Computed values

compound & space group & method & result & expt. \\
\hline
SrAu$_{2}$ & Imma & r2SCAN & highest mode slope 4.4 cm-1/GPa; highest mode Gruneisen parameter 1.70; least Gruneisen parameter of modes from 50 cm-1 1.0; bulk modulus 53 GPa & - \\
MnPdGe & P-62m & r2SCAN & highest mode slope 3.5 cm-1/GPa; highest mode Gruneisen parameter 1.65; bulk modulus 115 GPa & - \\
GdScO3 & Pnma & r2SCAN & highest mode slope 5.1 cm-1/GPa; highest mode Gruneisen parameter 1.36; least Gruneisen parameter of modes from 50 cm-1 0.48; bulk modulus 176 GPa & - \\
Pd$_{16}$S$_{7}$ & I-43m & r2SCAN & highest mode slope 4.1 cm-1/GPa; highest mode Gruneisen parameter 1.52; least Gruneisen parameter of modes from 50 cm-1 -0.9; bulk modulus 144 GPa & - \\
SnGeOF2 & C2/m & r²SCAN+rVV10 & highest mode slope 8.1 cm-1/GPa; highest mode Gruneisen parameter 0.23; least Gruneisen parameter of modes from 50 cm-1 -0.46; bulk modulus 19 GPa & - \\
Ruddlesden–Popper SRO327 & Ccce & r2SCAN & highest mode slope 8.8 cm-1/GPa; highest mode Gruneisen parameter 2.12; least Gruneisen parameter of modes from 50 cm-1 0.61; bulk modulus 155 GPa & - \\
CaAl$_{2}$Se$_{2}$S$_{2}$ & Cccm & r2SCAN & highest mode slope 6.0 cm-1/GPa; highest mode Gruneisen parameter 0.48; least Gruneisen parameter of modes from 50 cm-1 0.07; bulk modulus 39 GPa & - \\
BaBiO(BO3) & Pnma & r2SCAN & highest mode slope 10.1 cm-1/GPa; highest mode Gruneisen parameter 0.39; least Gruneisen parameter of modes from 50 cm-1 -0.57; bulk modulus 51 GPa & - \\
HoCoGe & Pnma & r2SCAN & highest mode slope 4.8 cm-1/GPa; highest mode Gruneisen parameter 1.87; least Gruneisen parameter of modes from 50 cm-1 0.4; bulk modulus 86 GPa & - \\
B2 ScPt & Pm-3m & r2SCAN & highest mode slope 3.3 cm-1/GPa; highest mode Gruneisen parameter 3.10; least Gruneisen parameter of modes from 50 cm-1 3.1; bulk modulus 151 GPa & - \\
Ba4Nb3O12 & P63mc & r2SCAN & highest mode slope 3.0 cm-1/GPa; highest mode Gruneisen parameter 0.35; least Gruneisen parameter of modes from 50 cm-1 -1.11; bulk modulus 98 GPa & - \\
PdSn$_{4}$ & Ccce & r2SCAN & highest mode slope 5.4 cm-1/GPa; highest mode Gruneisen parameter 2.20; least Gruneisen parameter of modes from 50 cm-1 1.0; bulk modulus 65 GPa & bulk modulus 89 GPa (powder) \\
Mn$_{3}$Al$_{10}$ & P6$_{3}$/mmc & r2SCAN & highest mode slope 6.4 cm-1/GPa; highest mode Gruneisen parameter 1.50; least Gruneisen parameter of modes from 50 cm-1 1.25; bulk modulus 101 GPa & - \\
SrO$_{2}$ (strontium dioxide) & C2/c & r2SCAN & highest mode slope 8.3 cm-1/GPa; highest mode Gruneisen parameter 0.57; bulk modulus 61 GPa & - \\
Cu$_{2}$MgO$_{4}$ & I4$_{1}$/a & r2SCAN & highest mode slope 4.3 cm-1/GPa; highest mode Gruneisen parameter 0.88; least Gruneisen parameter of modes from 50 cm-1 0.36; bulk modulus 144 GPa & - \\
cubic palladium diselenide & - & r2SCAN & highest mode slope 1.0 cm-1/GPa; highest mode Gruneisen parameter 0.38; least Gruneisen parameter of modes from 50 cm-1 -1.5; bulk modulus 92 GPa & - \\
SrGd2O4 & Fd-3m & r2SCAN & highest mode slope 5.9 cm-1/GPa; highest mode Gruneisen parameter 1.21; least Gruneisen parameter of modes from 50 cm-1 -1.3; bulk modulus 111 GPa & - \\
Ti$_{2}$Ag & I4/mmm & r2SCAN & highest mode slope 3.3 cm-1/GPa; highest mode Gruneisen parameter 1.34; least Gruneisen parameter of modes from 50 cm-1 0.94; bulk modulus 121 GPa & - \\
MoIr3 & P63/mmc & r2SCAN & highest mode slope 1.8 cm-1/GPa; highest mode Gruneisen parameter 2.94; least Gruneisen parameter of modes from 50 cm-1 1.7; bulk modulus 364 GPa & - \\
Cu$_{2}$InAlTe$_{4}$ & I-4 & r²SCAN+rVV10 & highest mode slope 7.6 cm-1/GPa; highest mode Gruneisen parameter 1.39; least Gruneisen parameter of modes from 50 cm-1 -1.6; bulk modulus 55 GPa & - \\
HfTi$_{2}$N & Cmmm & r2SCAN & highest mode slope 4.5 cm-1/GPa; highest mode Gruneisen parameter 1.09; least Gruneisen parameter of modes from 50 cm-1 0.65; bulk modulus 157 GPa & - \\
CaPO3F·2H2O & P-1 & r²SCAN+rVV10 & highest mode slope -17.9 cm-1/GPa; highest mode Gruneisen parameter -0.21; bulk modulus 44 GPa & - \\
NaErSe$_{2}$ & R-3m & r2SCAN & highest mode slope 4.2 cm-1/GPa; highest mode Gruneisen parameter 0.93; least Gruneisen parameter of modes from 50 cm-1 0.88; bulk modulus 43 GPa & - \\
SrP2O6 & P21/c & r2SCAN & highest mode slope 6.5 cm-1/GPa; highest mode Gruneisen parameter 0.25; least Gruneisen parameter of modes from 50 cm-1 -0.1; bulk modulus 52 GPa & - \\